Simulation summary

Mn6ZnGe6 (manganese zinc germanide) [P6/mmm, no. 191] was studied in r2SCAN, where its atomic volume equals 14.4 Å^3/atom.
Within r2SCAN+rVV10, HfCuBi intermetallic [I4/mmm, no. 139] is found to have a Vzz at the Hf nucleus of 5.60 ×10²¹ V/m², an electric field gradient asymmetry η at the hafnium nucleus of 0.00, a Hf NQCC (absolute value) of 457 MHz, a highest pure quadrupole resonance frequency of hafnium of 97.9 MHz, a Vzz at the Cu nucleus of 0.95 ×10²¹ V/m² and an electric field gradient asymmetry η at the copper nucleus of 0.00.
Within r2SCAN, Ru2TiGa intermetallic [P4/mmm, no. 123] is found to have a Ru–Ga nearest-neighbor distance of 2.62 angstrom and a Ru–Ti nearest-neighbor distance of 2.62 angstrom.
Within r2SCAN+rVV10, melt-quenched amorphous Al0.57Si0.43O0.703N0.675 (remark: a learned potential made the glass) is found to have a constant-volume specific heat (harmonic approximation, 500 K) of 0.987 J/g·K and a constant-volume specific heat (harmonic approximation, 600 K) of 1.05 J/g·K.
Antisite Be on the Si sublattice in Be2BaSi2O7 [Pmn21, no. 31] (growth conditions most conducive to defect formation) was studied in r2SCAN with HSE06 band edges (remark: further charges may be stable), where its energy of defect formation with the Fermi level at the gap centre equals 0.48 eV.
Within r2SCAN, Cu3Si (tricopper silicide) [Cmcm, no. 63] is found to have a copper 3d density of states at the Fermi energy per eV per copper atom of 0.099 and a silicon 3p density of states at the Fermi energy per eV per silicon atom of 0.42.
Cs4MnS4 (cesium manganese sulfide) [P42/nmc, no. 137] was studied in HSE06, where its calculated direct gap Eg^dir equals 0.95 eV.
Within HSE06, NpSnBr6 [C2/m] is found to have a calculated bandgap in the monolayer limit of 1.92 eV.
KSbP2Se6 [P21, no. 4] was studied in r2SCAN+rVV10 shifted to the HSE06 gap, where its calculated onset energy in excess of the band gap Eg equals 0.10 eV, its photon energy hν at the 10 per micron onset of direct absorption equals 2.90 eV, its direct optical absorption coefficient α at λ = 589 nm equals 0.00 per μm and its limiting efficiency of a 0.5-micrometre-thick solar cell based on the direct absorption spectrum equals 8.6 %.
A self-trapped hole in CdZnTe2 [I-42d] was studied in r2SCAN+rVV10 (remark: no self-trapped carrier was found), where its trapping energy equals 0.00 eV.
Bi12SnO20 (bismuth tin oxide) [I23, no. 197] was studied in r2SCAN, where its splitting of the top two valence bands equals 0.00 eV.
Within PBE, KI [Fm-3m] is found to have a heat of formation of -1.50 eV per atom. Experiment gives it a formation enthalpy of -327.9 kJ/mol (compiled standard enthalpy).
Within r2SCAN, MgRh2Ga intermetallic [P4/mmm, no. 123] is found to have a B0 of 162 GPa.
Tm3Ni13B2 (thulium nickel boride) [P6/mmm, no. 191] was studied in r2SCAN, where its thulium 5d density of states at the Fermi energy per eV per thulium atom equals 0.24, its nickel 3d density of states at the Fermi energy per eV per nickel atom equals 0.50 and its boron 2p density of states at the Fermi energy per eV per boron atom equals 0.17.
Within PET-OMAD-S (machine-learned potential), Ga4CdSb4S [R3m, no. 160] is found to have a lowest ω_opt(Γ) (< 0 if imaginary) of 28.13 cm^-1, a lattice thermal conductivity at 300 K, averaged over x, y and z of 11.01 W/(m·K), an in-plane (⊥ c) lattice thermal conductivity at 300 K of 12.17 W/(m·K), a c-axis component of the lattice thermal conductivity tensor at 300 K of 8.672 W/(m·K) and a Tr(κL)/3 at 300 K with zero isotopic mass variance of 11.17 W/(m·K).
V2PtGa [P4/mmm] was studied in r2SCAN (remark: The state that began with all its spins parallel has moments of quite other sizes, and lies 114 meV per spin above this order in r2SCAN, which is far less than in the model. So its spins don't follow the model, and none of these values can be relied on), where its ΘCW equals -1110 K.
MgN2H6Br2 [Pnma, no. 62] was studied in r2SCAN+rVV10, where its conduction-band effective mass equals 0.36 m_e.
Within r2SCAN with HSE06 band edges, antisite Mg on the Cu sublattice in CuMg2InS4 (copper magnesium indium sulfide) [I-42m, no. 121] (growth conditions most conducive to defect formation) (remark: further charges may be stable) is found to have an energy of defect formation with the Fermi level at the gap centre of -0.02 eV.
Within r2SCAN with spin–orbit coupling, K2CdZnF6 (potassium cadmium zinc fluoride) [Fm-3m, no. 225] is found to have a spin splitting of the valence band of 0.00 meV, a valence-band spin-splitting constant of 0.00 eV Å, a spin-orbit-induced spin splitting in the conduction band of 0.00 meV and a spin-splitting coefficient αCB of 0.00 eV Å.
Within r2SCAN, BaCaZnO3 (barium calcium zinc oxide) [Cmcm, no. 63] is found to have an atomic volume of 15.8 Å^3/atom.
NaMgSc8N9 [R3m] (no spin) was studied in r2SCAN, where its density equals 3.75 g/cm³, its atomization energy per atom equals 5.93 eV per atom and its D(EF) equals 0.169 per eV per atom.
Within PBEsol, the (010) surface plane of FeCo2B (iron cobalt boride) [Pnma, no. 62] (16.3 Å thick film) is found to have a N(E) within ~0.2 eV of EF of 1.004 states/eV per atom, a spin polarization near the Fermi level of -53.37 % and a max. atomic spin moment ms of 2.291 μB.
Ti3NbIn2C2 (titanium niobium indium carbide) [P3m1, no. 156] was studied in r2SCAN, where its optical reflectivity R at 450 nm equals 49 %, its optical reflectivity R at 550 nm equals 50 %, its optical reflectivity R at 633 nm equals 49 % and its optical reflectivity R at 650 nm equals 49 %.
Within r2SCAN, LaRuSn3 intermetallic [I4mm, no. 107] is found to have a reflectance dip wavelength of 420 nm and a reflectance at the local minimum of the reflection spectrum of 45 %.